DFT (LDA) gives PbAs [C2/m, no. 12] a calculated bandgap energy of 0.00 eV.
r2SCAN + spin-orbit coupling predicts that positive charge carriers (holes) in BaGe [Cmcm, no. 63] (remark: The undoped crystal's own electrons and holes change the coefficient by 10 μV/K or more up to 10²⁰ per cm³ at 300 K, up to 10²¹ at 600 K and up to 10²¹ at 900 K, and the second set's often at heavier doping and lower temperature too. Those values, of which some even have their sign reversed, hang on the overlap, and on giving electrons and holes the same relaxation time. r2SCAN can close a real gap. HSE06 gives these bands no gap) has a largest ratio of power factor to scattering time at 300 K of 0.55 ×10¹⁰ W/(m K² s), a largest ratio of power factor to scattering time at 600 K of 1.5 ×10¹⁰ W/(m K² s) and a largest ratio of power factor to scattering time at 900 K of 1.2 ×10¹⁰ W/(m K² s).
DFT (r2SCAN) gives SrNiNpS3 [Cmcm, no. 63] an atomic volume of 21.4 Å³ per atom.
hybrid DFT (HSE06) gives As on N's site next to B on Ga's site in wurtzite GaN [P63mc] (remark: As_N–B_Ga(+4) may not be converged) a spin magnetic moment in the +4 charge state of 0 Bohr magnetons.
DFT-PBEsol gives Ag2In [Cm, no. 8] an E_f of -0.04 eV/atom.
DFT (r2SCAN) predicts that CrPd3 [I4/mmm, no. 139] has an imaginary dielectric function ε2 (interband only) at 3 eV of 11 and an imaginary dielectric function ε2 (interband only) at 5 eV of 6.7.
DFT-PBEsol gives Hg4SiGe3Te4 [P3m1, no. 156] (-2.25% biaxial strain in the (0001) plane, other dimensions held) (remark: without LO-TO splitting) a highest optical phonon frequency at Γ of 240 cm⁻¹.
r2SCAN+U predicts that CaNiSiO4·H2O [Cc, no. 9] has an E_above_hull of 44 meV per atom and a crystal density of 3.27 g/cm3.
DFT (r2SCAN) gives Zr4PdPt [P4/mcc, no. 124] an E_f of -0.65 eV/atom.
DFT (r2SCAN) gives Rb2BiMoO4(PO4) [Ibca, no. 73] a pressure coefficient of the band gap dE_g/dP of -30.2 meV/GPa, a calculated band-gap deformation potential dE_g/d ln V of 1.50 eV and a bulk modulus of 49.5 GPa.
DFT (r2SCAN) predicts that V5WMn6 [Cmmm, no. 65] has a calculated bandgap energy of 0.00 eV.
hybrid DFT (HSE06) predicts that NbS2F2(10-2) [P-1, no. 2] (outermost layer half a plane of S, subsurface half a plane of S and F, from the bulk band edges) has a surface ionization energy of 6.22 eV.
hybrid DFT (HSE06) gives K2ZnGeS4 [I-4, no. 82] a calculated bandgap energy of 3.63 eV.
In experiments on PuSi (Pnma), the volume is 21.85 Å³/atom (diffraction). MACE-MPA-0 (machine-learned potential) gives PuSi [Pnma, no. 62] an atomic volume of 21.9 Å³ per atom.
hybrid DFT (HSE06) predicts that Ca2Pt2Sn [Immm, no. 71] has a calculated bandgap energy of 0.00 eV.
r2SCAN+rVV10 predicts that 1T-TaSe2/ML ZrS2 has an unrelaxed work of adhesion of 0.251 J/m2, an out-of-plane spacing between the 2D layer and the electrode of 3.34 Å and a contact work function of 4.82 eV.
DFT (r2SCAN) gives La6PdAg2 [Amm2, no. 38] a saturation magnetisation μ_0M_s of 0.063 T and a spin polarization at the Fermi level of -23 %.
OFR2 gives Li replacing Mg (Li_Mg) in MgPt5As [P4/mmm, no. 123] (1 in 4) a ΔE_sub of 1.12 eV.
r2SCAN+rVV10 predicts that KNaHgSe2 [P2/c, no. 13] has a calculated lowest direct energy gap with spin–orbit effects of 2.18 eV.
optB88-vdW gives Hf replacing Zr (Hf_Zr) (site 1 of 2) in Zr3Ta4C7 [C2/m, no. 12] (1 in 9) an average DOS within approximately ±0.4 eV of the Fermi level of 0.271 states/eV per atom.
HSE06 with r2SCAN's spin-orbit shift gives CdI2 on HfNBr a calculated energy gap of HfNBr of 2.97 eV and a calculated energy gap of CdI2 of 3.12 eV.
r2SCAN shifted to the HSE06 gap gives RaEuHfZrO6 [F-43m] a direct absorption edge (α = 10 μm⁻¹) of 5.38 eV, an optical absorption coefficient for vertical transitions at a wavelength of 589 nm of 0.00 per μm and a theoretical maximum power conversion efficiency of a 0.5 μm thick solar cell from direct absorption of 6.3 %.
DFT (r2SCAN) predicts that Sc2FeRu4RhB2 [P4/mbm, no. 127] has a maximum sphere-projected spin moment of 3.05 Bohr magnetons, an avg. spin splitting (VBM − 1 eV to VBM) of 0.016 eV, a mean spin-splitting energy over the first 1 eV of the unoccupied bands of 0.023 eV, a largest transport spin polarization of 0.0 % and a relative energy of the lowest-lying non-altermagnetic spin structure (lowest altermagnet taken as zero) of -0.1 meV per magnetic atom.
hybrid DFT (HSE06) gives Au3GaTe4 [I-42m, no. 121] a calculated bandgap energy of 0.00 eV.
DFT (r2SCAN) gives CaLaSn [P4/nmm, no. 129] a Vzz at the Ca nucleus of -2.49 ×10²¹ V/m², a Ca quadrupolar asymmetry parameter ηQ of 0.00, an absolute value of the nuclear quadrupole coupling constant of calcium of 2.46 MHz, a highest nuclear quadrupole resonance frequency of calcium of 0.527 MHz, a Vzz at the La nucleus of 2.02 ×10²¹ V/m² and a La quadrupolar asymmetry parameter ηQ of 0.00.
DFT (r2SCAN) predicts that RbFeIrAs2 [I-4m2] has an As 4s electron count per atom (filled states) of 1.7, a mean energy of the filled arsenic 4s states measured from the Fermi level of -11.57 eV, an As 4p electron count per atom (filled states) of 3.8 and a mean energy of the filled arsenic 4p states measured from the Fermi level of -3.79 eV.
DFT (r2SCAN) gives NbMo14Al [Cmmm] a N(EF) of 0.63 per eV per atom.
rev-vdW-DF2 predicts that Zr2S3Te [P3m1, no. 156] (remark: without LO-TO splitting) has a highest optical phonon frequency at Γ of 327 cm⁻¹.
r2SCAN+U+rVV10 predicts that In3Ti2Cl9 [Cmc21, no. 36] has a maximum sphere-projected spin moment of 0.79 Bohr magnetons and a relative energy of the lowest-lying non-altermagnetic spin structure (lowest altermagnet taken as zero) of -0.2 meV per magnetic atom.
DFT (r2SCAN) gives K [Fm-3m, no. 225] a stiffness coefficient c11 of 3.8 GPa, a stiffness coefficient c12 of 3.3 GPa and a stiffness coefficient c44 of 2.7 GPa.
r2SCAN+rVV10 gives Ca2MnBr6 [C2/m, no. 12] a magnetization M of 0.56 Bohr magnetons per atom.
DFT (r2SCAN) predicts that TiV5Sn2 [P-4m2, no. 115] has a Curie-Weiss temperature θCW of -1580 K.